First-principles data

Formula & Symmetry & Case & Method & Average volume per atom [Å³ per atom] & measured \\
\hline
C₄H₁₀O & #1 & 3 GPa & vdW-DF3-opt1 & 6.2 & C4H10O (P1) at ambient pressure: volume 7.99 Å³/atom (110 K, diffraction) \\
CaMg₅Zn₂ & #71 & - & r2SCAN meta-GGA & 22.3 & - \\
Cd₅OS₄ & #119 & - & r2SCAN meta-GGA & 23.1 & - \\
CaPdSn3 & I4mm & - & r2SCAN meta-GGA & 25.5 & - \\